CaAsI (P21/m) was studied in r2SCAN+rVV10, where its modulus of the arsenic nuclear quadrupole coupling e²Qq/h equals 269 MHz, its highest nuclear quadrupole resonance frequency of arsenic equals 136 MHz, its zz component of the I electric-field-gradient tensor in its principal axis system equals 5.65 ×10²¹ V/m², its (Vxx − Vyy)/Vzz at the I site equals 0.96, its modulus of the iodine nuclear quadrupole coupling e²Qq/h equals 94.0 MHz and its highest nuclear quadrupole resonance frequency of iodine equals 25.0 MHz.
black ZnP2 was studied in r2SCAN, where its average total dielectric constant (electronic + ionic) equals 10.1, its mean polar phonon frequency equals 30 meV and its average phonon energy equals 33 meV. Measurements on it find a static permittivity of 10.1 (along b).
Within r2SCAN, Ca3ScNi8 (R3m) is found to have a magnetisation μ0M of 0.087 T and a P(EF) of -29 %.
Within r2SCAN+rVV10, a dilute solid solution of germanium in Td-WTe2 (remark: it replaces Te; with a chemical potential of -0.17 eV for the replaced atom) is found to have an enthalpy of solution from the pure element of 0.66 eV.
MgZn5S4Se2 (P3m1) (+1% biaxial strain in the (0001) plane) was studied in r2SCAN, where its unit cell dimension a equals 3.937 Å, its unit cell dimension c equals 19.13 Å, its density ρ equals 4.123 g/cc, its nearest-neighbor distance averaged over all atoms equals 2.376 Å, its shortest Se nearest-neighbour distance equals 2.432 Å and its d_max from Se to its first coordination shell equals 2.491 Å.
Within r2SCAN+rVV10, La4As2PSe (P2/m) is found to have a zz component of the P electric-field-gradient tensor in its principal axis system of 0.41 ×10²¹ V/m², a (Vxx − Vyy)/Vzz at the P site of 0.73, a zz component of the Se electric-field-gradient tensor in its principal axis system of -1.07 ×10²¹ V/m² and a (Vxx − Vyy)/Vzz at the Se site of 1.
ordered Sn0.25Si0.75 (Cmcm) (-3% biaxial strain in the (001) plane) was studied in r2SCAN, where its unit cell dimension a equals 7.908 Å, its unit cell dimension b equals 11.18 Å, its unit cell dimension c equals 4.075 Å, its density ρ equals 3.743 g/cc, its nearest-neighbor distance averaged over all atoms equals 2.412 Å and its shortest Sn nearest-neighbour distance equals 2.478 Å.
Within PBEsol, HfZrMo4O16 (C2/m) (+1% uniaxial strain along [100]) (remark: doubtful) is found to have a CBM effective mass of 0.91 m_e.
Within DD-PBE0, InSbO3 (R3m) (at 3 GPa) is found to have a calculated band-gap energy of 5.22 eV.
Within r2SCAN, amorphous CuMo alloy (remark: a learned potential made the glass; the alloy has partly unmixed; some cells are partly ordered; this method failed its lab check) is found to have a total thermal conductivity (T = 100 K) of 2.59 W m-1 K-1, a total thermal conductivity (T = 150 K) of 3.68 W m-1 K-1, a total thermal conductivity (T = 200 K) of 4.71 W m-1 K-1, a total thermal conductivity (T = 250 K) of 5.73 W m-1 K-1, a total thermal conductivity (T = 400 K) of 8.79 W m-1 K-1 and a total thermal conductivity (T = 500 K) of 10.8 W m-1 K-1.
AgCuIn2Se4 (I-4) was studied in r2SCAN+rVV10, where its second-order elastic constant C11 equals 72.2 GPa, its second-order elastic constant C12 equals 52.3 GPa, its second-order elastic constant C13 equals 52.9 GPa, its second-order elastic constant C33 equals 74.1 GPa, its second-order elastic constant C44 equals 23.6 GPa and its second-order elastic constant C66 equals 25.6 GPa.
Within r2SCAN, a neutral K vacancy in K2NaInP2 (C2/c) (24-atom cell, from the pure elements) (remark: doubtful: it includes the strain energy of another functional's geometry) is found to have a formation enthalpy of 2.04 eV.
A Ti vacancy defect (Vac_Ti) in MgTi2O2(PO4)2 (P21/c) was studied in r2SCAN with HSE06 band edges, where its number of unpaired electrons per defect of charge +3 equals 1, its number of unpaired electrons per defect of charge +2 equals 0.00, its number of unpaired electrons per defect of charge +1 equals 1, its number of unpaired electrons per defect of charge 0 equals 0.00, its number of unpaired electrons per defect of charge -1 equals 1 and its number of unpaired electrons per defect of charge -2 equals 0.00.
SmNiGe3 (Cmmm) was studied in r2SCAN, where its NN Ni–Ge separation equals 2.31 Å and its NN Sm–Ge separation equals 3.09 Å.
Within r2SCAN, CrTa3Se6 (P6322) is found to have an electron occupation of the 3d subshell per chromium atom of 4.8, a mean energy of the filled chromium 3d states measured from the Fermi level of -2.77 eV, an electron occupation of the 5d subshell per tantalum atom of 4.0, a mean energy of the filled tantalum 5d states measured from the Fermi level of -3.16 eV, an electron occupation of the 4p subshell per selenium atom of 4.4 and a mean energy of the filled selenium 4p states measured from the Fermi level of -4.20 eV.
Within r2SCAN, ScHf3 (P63/mmc) is found to have a mean imaginary dielectric constant ε₂ due to interband transitions at wavelengths of 800 to 2500 nm of 32.
Within r2SCAN, Rb2SeF6 (Fm-3m) is found to have a formation enthalpy of -2.40 eV/atom.
Within TM, Cu2Al3 (P-3m1) (-1% uniaxial strain along [11-20]) is found to have a mean density of states in a window of roughly ±0.2 eV centred on EF of 0.237 states/eV per atom, a ΔE vs. the undeformed cell of 0.079 meV atom⁻¹ and a σ_uniaxial (tensile > 0) of -1.065 GPa.
Within r2SCAN+rVV10, a neutral Se vacancy defect (Vac_Se) in ordered WSe0.5S1.5 (P-6m2) (Se-rich) is found to have an unrelaxed defect formation energy of 2.87 eV and a variation of the total magnetic moment of 0.0 Bohr magnetons.
Within PET-OMat-S (machine-learned potential), Mg2CrMoN4 (P-3m1) (2 + 2 superlattice) is found to have a formation enthalpy of -0.83 eV/atom.
Within r2SCAN+SOC, Ca2YPaN4 (P2/m) is found to have a r2SCAN+SOC band gap of 1.46 eV.
a film of Pm-3m TbHg(100) on P4/nmm SnO(001) was studied in r2SCAN+rVV10, where its shortest film–substrate distance equals 3.32 Å and its interface dipole Δ equals -0.71 eV.
Within r2SCAN+rVV10, In2SnTe4 (I-4) is found to have a zz component of the Sn electric-field-gradient tensor in its principal axis system of 7.09 ×10²¹ V/m², a (Vxx − Vyy)/Vzz at the Sn site of 0.00, a zz component of the Te electric-field-gradient tensor in its principal axis system of -20.9 ×10²¹ V/m² and a (Vxx − Vyy)/Vzz at the Te site of 0.80.
Cu2ZnSnTe2Se2 (Fmm2) was studied in r2SCAN+SOC (remark: The undoped crystal's own electrons and holes change the coefficient by 10 μV/K or more up to 10²⁰ per cm³ at 300 K, up to 10²⁰ at 600 K and up to 10²¹ at 900 K, and the second set's often at heavier doping and lower temperature too. Those values hang on the overlap, and on giving electrons and holes the same relaxation time. r2SCAN can close a real gap. HSE06 gives these bands a gap of 0.19 eV), where its S (undoped, 300 K) equals 16 μV/K, its S (undoped, 600 K) equals 12 μV/K and its S (undoped, 900 K) equals 8 μV/K.